DFT results

## Li2VO3 in Fddd, orthorhombic
r²SCAN+U results
cell volume per atom: 8.5 Å³/atom

## Cs2CuGeBr2Cl4 in I4/mmm
r²SCAN+rVV10 results
calculated density: 4.38 g/cm^3
decomposition energy ΔEd (compound minus competing phases): 25 meV atom⁻¹
cohesive energy of the solid: 3.21 eV/atom
electronic DOS g(EF): 0.13 per eV per atom

## WO2Br2 in Fmm2
DFT-HSE06 results
calculated lowest direct bandgap: 2.49 eV

## Cu3Ge4As7 in C2, monoclinic
DFT-r2SCAN results
decomposition energy ΔEd (compound minus competing phases): 7 meV atom⁻¹
cohesive energy of the solid: 3.43 eV/atom
electronic DOS g(EF): 0.33 per eV per atom

## Ca3MgSi2O8 in P21/c
DFT-HSE06 results
net magnetic moment μ: 0.00 Bohr magnetons per atom

## AlSb
DFT-PBEsol results
Poisson's ratio (Voigt–Reuss–Hill average): 0.274
theoretical Vickers hardness (Hv, empirical model): 4.339 GPa
longitudinal sound speed in the polycrystalline material: 4.679 km s⁻¹
polycrystalline transverse sound velocity: 2.613 km s⁻¹
ΘD (elastic): 280.8 K
measured: Poisson's ratio = 0.33 (zincblende), Knoop hardness = 4 GPa, longitudinal speed of sound = 4.85 km/s (298 K), transverse speed of sound = 2.84 km/s, Debye temperature = 292 K (referred to 0 K)

## Pt3Cu9Al4 in P-43m, cubic
DFT-PBE results
calculated density: 9.91 g/cm^3
decomposition energy ΔEd (compound minus competing phases): 57 meV atom⁻¹
cohesive energy of the solid: 4.26 eV/atom
electronic DOS g(EF): 0.32 per eV per atom

## KCa2Fe4As4F2 in I4/mmm, tetragonal
DFT-r2SCAN results
maximum local magnetic moment: 2.88 μB
μ0M: 0.00 T
spin polarization ratio at the Fermi energy (absolute value): 0.0 %
energetic preference for ferromagnetism over the lowest-lying alternative ordering: -290 meV per magnetic atom

## SnS with 50% SnSe, doped with 10^17 cm⁻³ Na, grown at 450 °C with anion share 1
r²SCAN results
remark: in holes, at the solubility limit
log10 of the doping limit in cm⁻³: 20.35

## CsAcBe4N4 in P4/nbm
DFT-HSE06 results
calculated lowest direct bandgap: 2.40 eV

## CaCu2Si2 in I4/mmm, tetragonal, on the lattice of SrCu2Si2
DFT (LDA) results
density of states N(E) averaged over approximately EF ± 0.2 eV: 0.307 states/eV per atom

## Y2CI in P63/mmc
r²SCAN+rVV10, for the best-conducting or the mean polarisation results
interband onset energy (interband ε₂ = 1, best-conducting or average polarisation): 0.53 eV
lowest plasmon resonance energy (max-conductivity or avg. polarization): 16.57 eV

## C15 YAl2
DFT-PBEsol results
calculated density: 3.988 g/cm^3
⟨dNN⟩: 2.919 Å
lattice constant a: 7.808 Å
average nearest-neighbor distance at the 16-coordinate Y site: 3.273 Å
measured: density = 3.933 g/cm³ (X-ray density), a = 7.86 Å (MgCu2 type (C15))

## cubic TlMnCl3
r²SCAN+rVV10 results
calculated density: 4.96 g/cm^3
decomposition energy ΔEd (compound minus competing phases): 7 meV atom⁻¹
cohesive energy of the solid: 3.47 eV/atom
measured: TlMnCl3 (phase not stated): density = 4.76 g/cm³ (immersion in toluene)

## ordered GeTe0.5Se0.5 in R3m, rhombohedral
rev-vdW-DF2 results
calculated density: 5.75 g/cm^3
decomposition energy ΔEd (compound minus competing phases): 18 meV atom⁻¹

## ordered CuI0.75Br0.25 in P-43m, cubic
PET-OMAD-S (machine-learned potential) results
cell volume per atom: 25.2 Å³/atom